Calculations on RuCu2 (I4/mmm) with GGA-PBEsol yield a volume of 12.1 Å³ per atom.
Calculations on NbTiC2 (I4_1/amd, #141) with GGA-PBEsol yield a volume of 10.5 Å³ per atom.
With r²SCAN+U, we obtain for NbFeI6 (Cm, #8) a volume of 38.8 Å³ per atom.
Calculations on CdLa2Sb4 (P-4m2, #115) with r²SCAN+rVV10 yield a volume of 30.2 Å³ per atom.
With r²SCAN, we obtain for SnAlBa (P-6m2, #187) a volume of 32.6 Å³ per atom.
Calculations on Ni2BeSi (P21) with GGA-PBE yield a volume of 10.3 Å³ per atom.
With r²SCAN+rVV10, we obtain for VNb2S4 (Cc, #9) a volume of 17.3 Å³ per atom.
Calculations on antiperovskite AlTi3C (-1.5% biaxial strain in the (001) plane) with PET-OMAD-S (machine-learned potential) yield a volume of 13.9 Å³ per atom.
With GGA-PBE, we obtain for LuSeCl (P2_1/c, #14) a volume of 25.8 Å³ per atom.
Calculations on MnSiP (C2/m, #12) with r²SCAN yield a volume of 12.1 Å³ per atom.
Calculations on CmBO3 (Cmc2_1, #36) with r²SCAN yield a volume of 10.9 Å³ per atom.
Calculations on AgBiI4O12 (Cc, #9) with r²SCAN+rVV10 yield a volume of 15.4 Å³ per atom.
With r²SCAN, we obtain for BeF2 (P6_222, #180) (remark: doubtful) a volume of 12.1 Å³ per atom. In experiments on BeF2 (P6222), the volume is 12.43 Å³/atom (diffraction).
With r²SCAN, we obtain for LiMoN2 (R3m) a volume of 9.7 Å³ per atom.
With GGA-PBE, we obtain for NbSiAs (P4/nmm, #129) (+1% biaxial strain in the (001) plane) a volume of 16.6 Å³ per atom. As measured, unstrained NbSiAs (P4/nmm) has a volume of 16.04 Å³/atom (diffraction).
Calculations on Ta2PdS6 (C2/m, #12) with HSE06+D3 yield a volume of 18.2 Å³ per atom. In the lab, it shows a volume of 19.25 Å³/atom (diffraction).